Cs₂MgGe₃Se₈ (P2₁2₁2₁, orthorhombic)
functional: r2SCAN-L
lattice constant a: 7.723 Å
lattice constant b: 13.060 Å
lattice constant c: 17.955 Å
measured: a = 7.663, b = 12.724, c = 17.772 Å (293 K, diffraction, on the paper's own axes)

BaRu₂Ge₂ (Fddd, orthorhombic), CB electrons
functional: r2SCAN with spin–orbit coupling
remark: The undoped crystal's own electrons and holes change the coefficient by 10 μV/K or more up to 10²¹ per cm³ at 300 K, up to 10²¹ at 600 K and up to 10²¹ at 900 K, and the second set's often at heavier doping and lower temperature too. Those values, of which some even have their sign reversed, hang on the overlap, and on giving electrons and holes the same relaxation time. HSE06 gives these bands no gap
Seebeck coefficient at 900 K (doping 1e+18 per cm³): 17 μV/K
Seebeck coefficient at 900 K (doping 1e+19 per cm³): 17 μV/K
Seebeck coefficient at 900 K (doping 1e+20 per cm³): 14 μV/K
Seebeck coefficient at 900 K (doping 1e+21 per cm³): -21 μV/K

Cd₂TeSe (I4̄2d, tetragonal), Li(Cd) center
functional: r2SCAN+rVV10 with HSE06 band edges
transition level above valence band (0/-1): 0.05 eV
transition level below conduction band (0/-1): 1.42 eV

Pd₈H₇ (Fm3̄m, cubic)
functional: r2SCAN
volume: 9 Å³/atom

VNiAs₂ (Pnma, orthorhombic)
functional: r2SCAN
plasma frequency: 2.64 eV
rms Fermi velocity: 3.01 ×10⁵ m/s
resistivity times mean free path: 23.0 ×10⁻¹⁶ Ω m²
lowest plasma frequency: 2.18 eV
highest plasma frequency: 3.06 eV
resistivity times mean free path along best axis: 18.0 ×10⁻¹⁶ Ω m²

MgGeAs2 (I-42d), Ge on As's site, in the growth that favours it most
functional: r2SCAN with HSE06 band edges
formation energy with Fermi level in mid gap: 1.33 eV

C12H16Cu2N8 (Fdd2)
functional: r2SCAN+rVV10
electron effective mass: 7.10 m_e

(112̄0) Hf₂AlC MAX phase surface, 6.5 Å slab
functional: HSE12
computed band gap: 0.0 eV

La₂PdGa₂ (C2/m, monoclinic)
functional: r2SCAN
colour CIELAB (L*): 76
colour CIELAB (a*): -1
colour CIELAB (b*): 4
colour CIELAB (C*): 4

Hf₄In₅Al₂ (P2/m, monoclinic)
functional: r2SCAN
reflectance (450 nm): 52 %
reflectance (550 nm): 55 %
reflectance (633 nm): 55 %
reflectance (650 nm): 55 %

Nb2NiIr5 (Amm2)
functional: r2SCAN
remark: metallic, and in good metals electrons carry most of the heat
bulk over shear modulus: 1.93
longitudinal sound speed: 5.57 km/s
transverse sound speed: 3.08 km/s
mean sound speed: 3.43 km/s
Debye temperature: 419 K
minimum lattice thermal conductivity: 1.1 W/(m K)

potassium yttrium polyphosphate (P2₁, monoclinic)
functional: r2SCAN
elastic constant (C11): 108 GPa
elastic constant (C12): 20.7 GPa
elastic constant (C13): 37.9 GPa
elastic constant (C22): 99.8 GPa
elastic constant (C23): 35.5 GPa
elastic constant (C33): 117 GPa